{"formula": "Ba", "sg": "Im-3m", "xc": "r²SCAN", "mass density [g cm⁻³]": 3.51, "lab value": "density 3.65 g/cm³ (293 K)"}
{"formula": "film of Na(100) on UO3(100)", "xc": "r²SCAN+rVV10", "d_min (film–substrate) [Å]": 2.19, "interface dipole [eV]": -2.60}
{"formula": "zinc azide", "sg": "C2, #5", "case": "(100) face, N-terminated, with N, N and Zn beneath", "xc": "r²SCAN", "shift of the outer N atoms toward the vacuum, relative to the slab midplane [Å]": -1.38}
{"formula": "N4YZr3", "sg": "Cmmm, #65", "xc": "r²SCAN", "shear modulus G [GPa]": 160, "E [GPa]": 392}
{"formula": "InN6Sc2Y3", "sg": "Cmmm, #65", "xc": "HSE06", "calculated VBM–CBM gap [eV]": 1.47}
{"formula": "Ta0.8La0.2O2.3–4H-SiC interface", "xc": "r²SCAN with hybrid band edges", "remark": "a learned potential made the glass; this method failed a lab check: barrier for electrons", "conduction-band offset ΔEc (barrier for electrons) [eV]": 0.462}
{"formula": "Au2CaTe2", "sg": "P-3m1, #164", "xc": "LDA", "formation energy from the elements [eV atom⁻¹]": -0.61}
{"formula": "GeO3Zn2", "sg": "C2/c, #15", "xc": "r²SCAN", "formation energy from the elements [eV atom⁻¹]": -1.51}
{"formula": "Tl3(SeO4)2", "sg": "R-3m", "xc": "r²SCAN+rVV10", "lightness (L*)": 42, "a* coordinate in CIELAB color space": 0.00, "colour coordinate b*": -2, "chroma C*": 2}
{"formula": "Ni3Cd4", "sg": "R-3m", "xc": "mBEEF", "D(E) averaged from about 0.2 eV below to about 0.2 eV above EF [states/eV per atom]": 0.502}
{"formula": "Sc2InIrO8", "sg": "Cmmm", "case": "at 300 K", "xc": "r²SCAN", "ω at 50% κph accumulation (100 nm grains) [cm-1]": 95, "ω at 90% κph accumulation (100 nm grains) [cm-1]": 227}
{"formula": "Cu5Pt", "sg": "Cm, #8", "xc": "r²SCAN", "volume per atom [Å^3/atom]": 12.2}
{"formula": "HNaO8P2Zn2", "sg": "P-1, #2", "xc": "r²SCAN", "energy above hull (E_hull) [meV/atom]": 0.0, "cohesive energy (E_coh) [eV atom⁻¹]": 4.69, "mass density [g cm⁻³]": 3.20}
{"formula": "CoCsO8Se2", "sg": "P-1, #2", "xc": "r²SCAN+U", "density of states effective mass for electrons [m₀]": 4.2, "conduction band effective density of states Nc at 300 K [per cm³]": 2.2e+20, "energy separation to the next conduction band of the same spin [eV]": 0.26, "opposite-spin CB edge relative to the overall CB minimum [eV]": 2.85, "effective mass (holes) [m₀]": 6.8, "density-of-states mass md* for holes [m₀]": 6.9}
{"formula": "Cu2(OH)3Cl", "sg": "P21/m", "xc": "r²SCAN+rVV10", "conduction-band mass along the layers [m₀]": 3.3, "density of states effective mass for electrons [m₀]": 9.0, "conduction band effective density of states Nc at 300 K [per cm³]": 6.7e+20, "energy separation to the next conduction band of the same spin [eV]": 0.00, "effective mass (holes) [m₀]": 3.9, "in-plane hole effective mass [m₀]": 2.8}
{"formula": "Ca4Ru", "sg": "Ibam, #72", "xc": "r²SCAN+rVV10", "Drude plasma energy ħΩ_p [eV]": 3.64, "RMS Fermi velocity [×10⁵ m/s]": 4.72, "λ × ρ0 [×10⁻¹⁶ Ω m²]": 18.4, "min. plasma freq. [eV]": 3.43, "ħω_p (max) [eV]": 3.98, "ρλ product along the best axis [×10⁻¹⁶ Ω m²]": 15.8}
{"formula": "delafossite CuAlO2", "sg": "R-3m", "case": "+1.5% biaxial strain in the (10-10) plane, other dimensions held", "xc": "r²SCAN", "remark": "without LO-TO splitting", "top zone-centre optical mode [cm-1]": 740, "lab value": "unstrained CuAlO2 (delafossite, R-3m): highest zone-centre phonon 767 cm⁻¹ (powder, Raman spectroscopy)"}
{"formula": "Na6Cd2O2(O2)3", "sg": "P-6m2", "xc": "r²SCAN+rVV10", "shear modulus G [GPa]": 27, "E [GPa]": 72}
{"formula": "a-C-Si-N (25 at.% Si and 20 at.% N, balance C, 3.084 g/cm3)", "xc": "r²SCAN+rVV10", "remark": "a learned potential made the glass", "E [GPa]": 342, "average CN": 3.52, "bond length (mean) [Å]": 1.665, "per-atom formation energy [eV atom⁻¹]": 0.0200, "P [GPa]": 9.8}
{"formula": "PaRb3Se6U2", "sg": "C2/m, #12", "xc": "r²SCAN+rVV10", "magnetic moment per atom [μ_B/atom]": 0.00}
{"formula": "SnSr", "sg": "Pnma, #62", "xc": "r²SCAN", "reflectance trough wavelength [nm]": 470, "reflectance at the dip [%]": 42}
{"formula": "MoO4Pt", "sg": "P2/c, #13", "xc": "HSE06", "calculated VBM–CBM gap [eV]": 0.00}
{"formula": "AuFrPuSe3", "sg": "Cmcm, #63", "xc": "r²SCAN+rVV10", "energy above hull (E_hull) [meV/atom]": 0.0, "mass density [g cm⁻³]": 8.23, "spin-orbit-corrected formation energy per atom [eV atom⁻¹]": -1.274}
{"formula": "AuGeAs", "sg": "C2", "case": "electrons", "xc": "r²SCAN + spin-orbit coupling", "remark": "The undoped crystal's own electrons and holes change the coefficient by 10 μV/K or more up to 10¹⁹ per cm³ at 600 K and up to 10²⁰ at 900 K, and the second set's often at heavier doping and lower temperature too. Those values hang on the gap, and on giving electrons and holes the same relaxation time. r2SCAN usually makes a gap too narrow. HSE06 gives these bands a gap of 0.46 eV", "thermopower at 300 K for a doping level of 1e+18 cm⁻³ [uV/K]": -368, "thermopower at 300 K for a doping level of 1e+19 cm⁻³ [uV/K]": -199, "thermopower at 300 K for a doping level of 1e+20 cm⁻³ [uV/K]": -102, "thermopower at 300 K for a doping level of 1e+21 cm⁻³ [uV/K]": -48}
{"formula": "YAM", "sg": "P21/c, #14", "case": "temperature: 300", "xc": "Boltzmann equation in PET-MAD, on a structure that the potential relaxed and DFT didn't", "ratio of coherences' conductivity κC to total lattice thermal conductivity at 300 K (Boltzmann equation, machine-learned force field) [%]": 20.08, "fractional four-phonon scattering rate Γ4/Γ_tot of heat-carrying phonons at 300 K from the Boltzmann transport equation (BTE) using an ML interatomic potential [%]": 4.5, "phonon MFP at 50% of cumulative κL at 300 K from the Boltzmann transport equation with an MLIP [nm]": 48.8, "a-axis lattice thermal conductivity at 300 K (BTE, machine-learned potential) [W/m·K]": 4.08, "κ_lat along the b axis at 300 K from the phonon Boltzmann equation with a machine-learned potential [W/m·K]": 2.78, "lattice contribution to the c-axis thermal conductivity at 300 K from Boltzmann transport theory with a machine learning potential (MLP) [W/m·K]": 3.29}
{"formula": "LaLuO3", "sg": "R-3c", "xc": "r²SCAN", "volume per atom [Å^3/atom]": 14.7}
{"formula": "BaSrMgBi2", "sg": "Cmc21", "xc": "r²SCAN+rVV10", "mean Bader effective charge QB of Ba [e]": 1.31, "mean Bader effective charge QB of Sr [e]": 1.35, "mean Bader effective charge QB of Mg [e]": 1.45, "mean Bader effective charge QB of Bi [e]": -2.05}
{"formula": "As4Ge4NbTaTi2", "sg": "I4mm, #107", "xc": "HSEsol", "D(E) averaged from about 0.4 eV below to about 0.4 eV above EF [states/eV per atom]": 0.219}
{"formula": "CuIrTi4", "sg": "P4/mmm, #123", "xc": "r²SCAN", "formation energy from the elements [eV atom⁻¹]": -0.43}
{"formula": "Bi3Sc10Sn3", "sg": "P-62m, #189", "xc": "r²SCAN", "Bi 6s orbital occupancy per atom": 1.6, "band center ε_6s − EF of occupied Bi states [eV]": -11.85, "Bi 6p orbital occupancy per atom": 3.9, "band center ε_6p − EF of occupied Bi states [eV]": -3.40}
{"formula": "monocalcium aluminate", "sg": "P21/m, #11", "case": "Cl dopant on an O site (Cl_{O}), reduced coordinates (0.04, 0.25, 0.7), position 2e", "xc": "HSE06", "remark": "further charges may be stable", "charge-state transition level (+/0) referenced to the VBM [eV]": 6.09, "charge-state transition level (+/0) under the CBM [eV]": 0.79}
{"formula": "RhSi2Ti2", "sg": "C2/m, #12", "xc": "vdW-DF2", "D(E) averaged from about 0.2 eV below to about 0.2 eV above EF [states/eV per atom]": 0.765}